Simulation summary

Within r2SCAN+U, stibivanite-2M (VSb2O5) is found to have a mean field temperature of 13 K, a Curie Weiss temperature of -13 K, a magnon bandwidth of 6.5 meV and a fastest magnon speed of 2.6 km/s.
NpSn3 (space group P4/mmm) was studied in r²SCAN, where its volume equals 26 Å³/atom. As measured, NpSn3 (Pm-3m) has a volume of 24.77 Å³/atom (diffraction).
Cs2EuI2Cl2 (space group #139) was studied in HSE, where its theoretical least direct gap equals 3.39 eV and its theoretical band gap with spin-orbit coupling equals 3.07 eV.
Within r2SCAN with HSE06 band edges, O replacing P in chalcopyrite BeGeP2 (at the defect's most favorable μ limit) is found to have a formation energy with Fermi level in mid gap of 3.53 eV.